First-principles data

Q: What does r2SCAN meta-GGA give for hexagonal Gd2O3 in P-3m1 (+1.6% biaxial strain in the (11-20) plane, other dimensions held)?
A: The directionally averaged hole effective mass (harmonic mean) is 1.023 m0 and the largest local magnetic moment (spin contribution) is 6.752 μB.

Task: estimate the HSE06 hybrid DFT result for triclinic Mg$_3$Ti$_9$O$_{20}$ (magnesium titanium oxide) in P1, #1.
Answer: calculated direct gap E$_g$^dir 0.94 eV

Task: estimate the r2SCAN meta-GGA result for the V$_{\mathrm{Si}}^{×}$ defect in monoclinic Al$_4$SiO$_8$ in C2/m, #12 (Si-rich).
Answer: unrelaxed formation energy E$_f$ 16.47 eV and change in total magnetic moment 2 μB

Task: estimate the HSE06 hybrid DFT result for trigonal NiPdNpO$_6$ (nickel palladium neptunium oxide) in P-31c, #163.
Answer: calculated direct gap E$_g$^dir 2.53 eV

Task: estimate the r2SCAN meta-GGA result for KYMo2O8 in P-3m1.
Answer: electron effective mass 1.80 m0

Q: What does r²SCAN+rVV10 give for BaHfSe3 in C2/c?
A: The average Bader charge of Ba is 1.53 e, the average Bader charge of Hf is 2.05 e and the average Bader charge of Se is -1.19 e.

Q: What does r2SCAN meta-GGA give for the La$_{\mathrm{K}}$ defect in rhombohedral perovskite KNbO$_3$ (1 in 7)?
A: The calculated widest band gap in the vicinity of the Fermi level is 2.312 eV and the calculated energy gap between occupied and unoccupied states is 0.000 eV.

Task: estimate the r2SCAN meta-GGA result for hexagonal Hf$_6$CoAl$_2$ intermetallic in P-62m, #189.
Answer: principal component of the electric field gradient at the cobalt site 10.0 ×10²¹ V/m², electric field gradient asymmetry η at the cobalt nucleus 0.00, unsigned quadrupole coupling constant (QCC) of Co 102 MHz, highest nuclear quadrupole resonance frequency of cobalt 21.8 MHz, principal component of the electric field gradient at the aluminum site 2.98 ×10²¹ V/m² and electric field gradient asymmetry η at the aluminum nucleus 0.00

Task: estimate the r2SCAN meta-GGA result for monoclinic Ca$_2$Ir$_2$Si$_2$C in C2/m, #12.
Answer: ε″ (interband, 3 eV) 11 and ε″ (interband, 5 eV) 7.9

Q: What does HSE06 hybrid DFT give for triclinic SrFe(CO$_3$)$_2$ in P-1, #2?
A: The calculated direct gap E$_g$^dir is 3.94 eV.

Q: What does r2SCAN meta-GGA give for cubic CoZr$_6$Cl$_{15}$ (cobalt zirconium chloride) in Im-3m, #229?
A: The vibrational free energy at 50 K is 34 meV per atom, the vibrational free energy at 100 K is 30 meV per atom, the vibrational free energy at 200 K is 12 meV per atom, the vibrational free energy at 298 K is -17 meV per atom, the vibrational free energy at 600 K is -147 meV per atom and the vibrational free energy at 1000 K is -378 meV per atom.

Q: What does r2SCAN meta-GGA give for orthorhombic ZnPdPt$_2$O$_6$ (zinc palladium platinum oxide) in Cmmm, #65?
A: The Pugh ratio (K/G) is 3.60, the longitudinal speed of sound is 5.50 km/s, the v$_t$ is 2.48 km/s, the average sound velocity is 2.79 km/s, the θ$_{Debye}$ is 372 K and the κ$_{ph}$,min is 1.2 W/(m·K).

Q: What does r²SCAN with HSE06 band edges give for vanadium on the Ta site in monoclinic Sr$_2$TaN$_3$ (strontium tantalum nitride) in C2/c, #15 (remark: further charges may be stable)?
A: The E$_{ZPL}$ (hole capture, initial charge -1) is 3.04 eV, the Franck–Condon shift for hole capture at charge -1 is 0.56 eV, the ⟨ħω⟩ (h⁺ capture, initial q = -1) is 81 meV, the lower limit on the Huang–Rhys factor for hole capture by a center of charge -1 is 6.9, the ΔE$_b$ (classical, nonradiative hole capture, q = -1) is 2.75 eV and the vertical emission energy for radiative hole capture by the -1 state is 2.48 eV.

Task: estimate the r²SCAN+rVV10 shifted to the HSE06 gap result for hexagonal Li$_2$Ba$_2$BiP (lithium barium bismuth phosphide) in P-6m2, #187.
Answer: RI (long-wavelength limit) 2.94, ion-clamped dielectric constant 8.64, real part of the complex refractive index at 589 nm 3.75, birefringence in the long-wavelength limit 0.179, birefringence at 589 nm 0.006 and photon energy at which the direct absorption coefficient reaches 1 μm⁻¹ 1.47 eV

Task: estimate the HSE06 hybrid DFT result for monoclinic Na$_2$HgSiSeTe$_3$ in Cm, #8.
Answer: calculated VBM–CBM gap 0.95 eV

Task: estimate the rev-vdW-DF2 result for cubic ScHfRh$_2$ intermetallic in Fm-3m, #225.
Answer: electronic DOS in a window of about ±0.2 eV centered on the Fermi energy 0.770 states/eV per atom and Fermi velocity averaged over the Fermi surface 4.651 10⁵ m/s

Task: estimate the SevenNet-l3i5 (machine-learned potential) result for rhombohedral Cd$_2$AlBiO$_6$ (cadmium aluminum bismuth oxide) in R3, #146.
Answer: bulk modulus B$_0$ 136 GPa

Task: estimate the SCAN0 result for tetragonal Cs$_2$BaSrTe$_2$F$_2$ in P4mm, #99 (at 6 GPa).
Answer: calculated VBM–CBM gap 2.59 eV

Task: estimate the r2SCAN meta-GGA result for monoclinic Mg$_2$PdAu$_6$ intermetallic in C2/m, #12.
Answer: unsigned quadrupole coupling constant (QCC) of Pd 88.2 MHz and highest nuclear quadrupole resonance frequency of palladium 25.6 MHz

Q: What does r²SCAN+rVV10 give for monoclinic CsKAgI$_3$ (cesium potassium silver iodide) in P2$_1$/m, #11?
A: The volume per atom is 43.6 Å³/atom.

Q: What does r2SCAN meta-GGA give for monoclinic Ca$_4$Rh$_2$Zn$_3$ intermetallic in C2/m, #12?
A: The ħω_p (intraband, unscreened) is 3.36 eV, the minimum Drude plasma frequency over polarization directions is 2.76 eV, the lowest plasmon energy is 8.15 eV, the Q$_{LSP}$ (−ε′/ε″) at 633 nm is 0.48, the fraction of incident sunlight absorbed by an opaque specimen is 41 % and the luminous transmittance of a 10 nm thick film is 42 %.

Task: estimate the r2SCAN meta-GGA result for hexagonal Ta$_2$MnFe$_3$ intermetallic in P6$_3$/mmc, #194.
Answer: CIE 1976 lightness 82, CIELAB a* -1, CIELAB yellow-blue coordinate b* 3 and chroma C* 4

Q: What does DFT (PBEsol) give for trigonal BaGaBi intermetallic in P3m1, #156 (remark: doubtful: the gap is so narrow that the bands may be inverted)?
A: The directionally averaged hole effective mass (harmonic mean) is 0.248 m0.

Q: What does r2SCAN meta-GGA give for Y3Zn3Ga2 in Cmcm?
A: The optical absorption per unit volume of a small spherical particle in water between 400 and 700 nm is 19 μm²/μm³ and the optical absorption per unit volume of a small spherical particle in water between 700 and 1350 nm is 5.3 μm²/μm³.

Q: What does r2SCAN meta-GGA give for orthorhombic Zr$_2$RhAl intermetallic in Amm2, #38?
A: The E$_f$ is -0.63 eV per atom.

Q: What does r2SCAN meta-GGA give for PdAlO2 in R-3m?
A: The width of the transparency window above the lowest plasmon is 0.32 eV, the hyperbolic window width ΔE is 1.05 eV, the C* is 6, the lightness L* is 61, the a* (CIE 1976 L*a*b*) is 6 and the b* (yellowness/blueness) is -1.

Q: What does r²SCAN+rVV10 with HSE06 band edges give for the N$_{\mathrm{Te}}$ defect in tetragonal Ba$_4$In$_2$Te$_2$Se$_5$ in P4/mbm, #127 (in the growth that favours it most)?
A: The E$_f$(q = +1, E$_F$ = E$_{VBM}$) is 3.37 eV, the E$_f$(q = 0, E$_F$ = E$_{VBM}$) is 3.61 eV and the E$_f$(q = -1, E$_F$ = E$_{VBM}$) is 4.78 eV.

Q: What does r²SCAN+rVV10 give for monoclinic ErCl$_3$ (erbium chloride) in C2/m, #12?
A: The hole effective mass at 2 degrees from the direction perpendicular to the ab plane is 0.89 m0, the hole effective mass m$_h$* at 2° from [100] is 4.7 m0 and the m*$_h$,b is 5.8 m0.

Task: estimate the r2SCAN meta-GGA result for cubic Zn$_4$Se$_3$S(100) in P-43m, #215 (a half layer of Zn termination above 2 Se, from the bulk band edges).
Answer: surface ionisation energy 5.63 eV

Task: estimate the GW (G0W0 from PBE) result for orthorhombic Ge$_2$SSe in Pmn2$_1$, #31.
Answer: calculated VBM–CBM gap 1.31 eV
In experiments on Ge2SSe (alloy, Pnma), the band gap is 1.38 eV (polarised absorption and photoreflectance).

Q: What does r2SCAN meta-GGA give for the (010) surface of marcasite LiO2 in Pnnm (ending in O over Li)?
A: The height of occupied surface states above the valence-band maximum (VBM) is 0.16 eV and the isotropic part of the surface stress tensor (positive for tension) is 0.9 N/m.

Q: What does r2SCAN meta-GGA give for tetragonal WPd$_6$Cu intermetallic in P4/mmm, #123?
A: The optical absorption per unit volume of a small spherical particle in water between 400 and 700 nm is 9.2 μm²/μm³ and the optical absorption per unit volume of a small spherical particle in water between 700 and 1350 nm is 2.4 μm²/μm³.